Simulation summary

Calculations on K₃BiO₄ (space group P1̄, triclinic) with r2SCAN yield an electrons per atom (filled shells, K 3p) of 6.0, a band centre from the valence band top (filled shells, K 3p) of -11.89 eV, an electrons per atom (filled shells, Bi 6s) of 1.0, a band centre from the valence band top (filled shells, Bi 6s) of -8.01 eV, an electrons per atom (filled shells, Bi 6p) of 1.2 and a band centre from the valence band top (filled shells, Bi 6p) of -3.02 eV.
Calculations on TlIrF6 (space group R-3m) with r2SCAN yield a hole mass (in the ab plane) of 5.8 m_e and a hole mass (along c) of 3.3 m_e.
With r2SCAN, we obtain for Sc₂Pd₂Al (space group Immm, orthorhombic) (remark: metallic, and in good metals electrons carry most of the heat) a bulk over shear modulus of 3.66, a longitudinal sound speed of 5.15 km/s, a transverse sound speed of 2.30 km/s, a mean sound speed of 2.60 km/s, a Debye temperature of 294 K and a minimum lattice thermal conductivity of 0.78 W/(m K).
With r2SCAN, we obtain for K₂NpTaO₆ (space group Fm3̄m, cubic) an electron density of states mass of 8.6 m_e, an effective density of conduction states at 300 K of 6.3e+20 per cm³, a distance to the next conduction band of its spin of 0.00 eV, a hole mass of 2.7 m_e, a hole density of states mass of 3.5 m_e and an effective density of valence states at 300 K of 1.6e+20 per cm³.
Calculations on La₄Sn (space group Imma, orthorhombic) with r2SCAN yield a mean Bader basin volume (La) of 30.5 Å³ and a mean Bader basin volume (Sn) of 39.8 Å³.
Calculations on W₆₀Zr₂₄B₁₆ metallic glass (at.%) with r2SCAN (remark: a learned potential made the glass) yield a harmonic heat capacity (100 K) of 0.113 J/(g K), a harmonic heat capacity (150 K) of 0.139 J/(g K), a harmonic heat capacity (200 K) of 0.153 J/(g K), a harmonic heat capacity (250 K) of 0.162 J/(g K), a harmonic heat capacity (300 K) of 0.168 J/(g K) and a harmonic heat capacity (400 K) of 0.175 J/(g K).
Calculations on Nb at the W position in Lu₂WO₆ (space group P2₁2₁2₁, orthorhombic) with r2SCAN with HSE06 band edges yield a zero phonon line (electron capture at charge 0) of 3.70 eV, a relaxation energy (electron capture at charge 0) of 1.19 eV, a mean phonon energy (electron capture at charge 0) of 48 meV, a lower bound on the Huang Rhys factor (electron capture at charge 0) of 24.7, a classical barrier to nonradiative capture (electron capture at charge 0) of 1.33 eV and an emission peak if radiative (electron capture at charge 0) of 2.51 eV.
Calculations on RbIBr (space group Cm, monoclinic) (using the CsIBr cell parameters) with r2SCAN yield a calculated band gap of 1.9 eV.
With r2SCAN+U, we obtain for Sr₃La₂CoFe₄O₁₅ (space group R3̄m, rhombohedral) (remark: metallic, and in good metals electrons carry most of the heat) a bulk over shear modulus of 1.76, a longitudinal sound speed of 7.07 km/s, a transverse sound speed of 4.02 km/s, a mean sound speed of 4.47 km/s, a Debye temperature of 588 K and a minimum lattice thermal conductivity of 1.6 W/(m K).
With r2SCAN, we obtain for Pd₅CdAs (space group P4/mmm, tetragonal) (remark: metallic, and in good metals electrons carry most of the heat) an electronic thermal conductivity by Wiedemann Franz at 300 K of 86 W/(m K), a bulk over shear modulus of 2.98, a longitudinal sound speed of 4.59 km/s, a transverse sound speed of 2.21 km/s, a mean sound speed of 2.48 km/s, a Debye temperature of 293 K and a minimum lattice thermal conductivity of 0.78 W/(m K).
With r2SCAN, we obtain for BaSc₂(P₂O₇)₂ (space group P1̄, triclinic) an electron density of states mass of 11 m_e, an effective density of conduction states at 300 K of 8.9e+20 per cm³, a distance to the next conduction band of 0.00 eV, a hole mass of 7.8 m_e, a hole density of states mass of 9.9 m_e and an effective density of valence states at 300 K of 7.8e+20 per cm³.
With r2SCAN, we obtain for SrPd4CuIn2 (space group R-3m) a mean Bader charge (Sr) of 1.39 e, a mean Bader charge (Pd) of -0.65 e, a mean Bader charge (Cu) of 0.20 e and a mean Bader charge (In) of 0.51 e.
Calculations on electrons in β-KSiH3 (space group Pnma) with r2SCAN + SOC yield a highest power factor over relaxation time (300 K) of 14 ×10¹⁰ W/(m K² s), a highest power factor over relaxation time (600 K) of 35 ×10¹⁰ W/(m K² s) and a highest power factor over relaxation time (900 K) of 55 ×10¹⁰ W/(m K² s).
Calculations on YScBiTe (space group R3m, rhombohedral) with r2SCAN+rVV10 yield a resistivity times mean free path along worst axis of 68.9 ×10⁻¹⁶ Ω m² and a spin polarisation of current of -12 %.
With HSE06, we obtain for Mn₂FeF₈ (space group I4̄2m, tetragonal) a calculated band gap of 0.0 eV.
With r2SCAN, we obtain for interstitial N in amorphous Sc2O3 (mean over sites, Fermi level at the valence band's top, against N2 molecules) (remark: the same calculation in HSE06 failed its lab check; a learned potential made the glass) a formation energy (charge +1) of 1.74 eV, a formation energy (charge 0) of 3.39 eV, a formation energy (charge -1) of 5.26 eV, a formation energy (charge -2) of 7.69 eV and a formation energy (charge -3) of 9.63 eV.
Calculations on chromium antimony triselenide (space group P2₁/m, monoclinic) with r2SCAN+rVV10 yield a Curie temperature of 187 K, a mean field temperature of 411 K, a Curie Weiss temperature of 411 K and a magnon bandwidth of 101 meV. When CrSbSe3 (Pnma) is measured, the Curie temperature is 71 K (from Arrott plots of the magnetisation, on a single crystal).
Calculations on the LaSnO(201) surface (space group P4/nmm, tetragonal) with PBEsol yield a work function of 3.1 eV.
Calculations on LiBaAl₃N₄ (space group P4₂/m, tetragonal) with r2SCAN+U ΔSCF, scaled to measurement yield an estimated energy of Ce³⁺'s lowest 4f-5d absorption of 2.15 eV.
With r2SCAN+rVV10, we obtain for C₄H₁₂Br₄CuN₂ (space group C2/c, monoclinic) a calculated least direct gap of 0.72 eV.
Calculations on SrSnSi (space group C2/m, monoclinic) with r2SCAN yield an elastic constant (C44) of 22.9 GPa, an elastic constant (C55) of 29.9 GPa, an elastic constant (C66) of 27.5 GPa, an elastic constant (C15) of -6.8 GPa, an elastic constant (C25) of -1.1 GPa and an elastic constant (C35) of -9.1 GPa.
Calculations on MnCuAl₂ (space group P4/mmm, tetragonal) with HISS yield a calculated band gap of 0.0 eV.
Calculations on ScInN₂ (space group P3̄m1, trigonal) with PBEsol (remark: without LO-TO splitting) yield a top optical phonon of 621 cm⁻¹.
With r2SCAN, we obtain for Sr₂Al₆O₁₁ (space group Pnnm, orthorhombic) an electronic permittivity of 2.89, an ionic permittivity of 7.82, a refractive index of 1.70, a birefringence of 0.011, a reflectance below the gap of 0.067 and an electronic polarisability of 20.8 Å³ per formula unit.
With PET-MAD-S 1.6 (machine-learned potential), we obtain for Y₂Ga₃N₅ (space group Imm2, orthorhombic) a shear modulus (Hill average) of 84.65 GPa, a Young's modulus (Hill average) of 214.6 GPa, a Poisson's ratio (Hill average) of 0.268, a longitudinal speed of sound in a polycrystal of 6.690 km/s, a transverse speed of sound in a polycrystal of 3.768 km/s and an elastic Debye temperature of 534.5 K.
With r2SCAN+rVV10, we obtain for La₃YP₄ (space group Cmmm, orthorhombic) (remark: metallic, and in good metals electrons carry most of the heat) a bulk over shear modulus of 1.56, a longitudinal sound speed of 5.49 km/s, a transverse sound speed of 3.23 km/s, a mean sound speed of 3.58 km/s, a Debye temperature of 358 K and a minimum lattice thermal conductivity of 0.75 W/(m K).
With r2SCAN, we obtain for Ca₂Pt₃Al₉ (space group Cmcm, orthorhombic) an elastic constant (C11) of 253 GPa, an elastic constant (C12) of 80.2 GPa, an elastic constant (C13) of 46.2 GPa, an elastic constant (C22) of 245 GPa, an elastic constant (C23) of 53.9 GPa and an elastic constant (C33) of 205 GPa.
Calculations on LaPtI (space group P3̄m1, trigonal) with rev-vdW-DF2 yield an energy of formation of -1.5 eV per atom.
Calculations on BaMnCl4 (space group I41/amd) with r2SCAN+U+rVV10 yield a distance to the next valence band of its spin of 0.00 eV.
Calculations on Na₂GeCl₄ (space group Cmmm, orthorhombic) with LDA yield a bulk modulus of 21 GPa.
Calculations on BaAgAuF6 (space group C2) with r2SCAN yield a gap slope with pressure of -65.3 meV/GPa, a calculated gap slope with log volume of 2.27 eV, a calculated least direct gap slope with log volume of 1.87 eV and a hydrostatic bulk modulus of 34.8 GPa.
With r2SCAN, we obtain for Mg₃PtIn (space group Pmmn, orthorhombic) a unscreened plasma energy of free electrons of 6.39 eV, a least unscreened plasma energy over polarisations of 6.01 eV, a lowest plasmon of 11.69 eV, a plasmonic quality −ε1/ε2 at 633 nm of 0.95, a sunlight absorbed by an opaque piece of 26 % and a daylight through a 10 nm film of 28 %.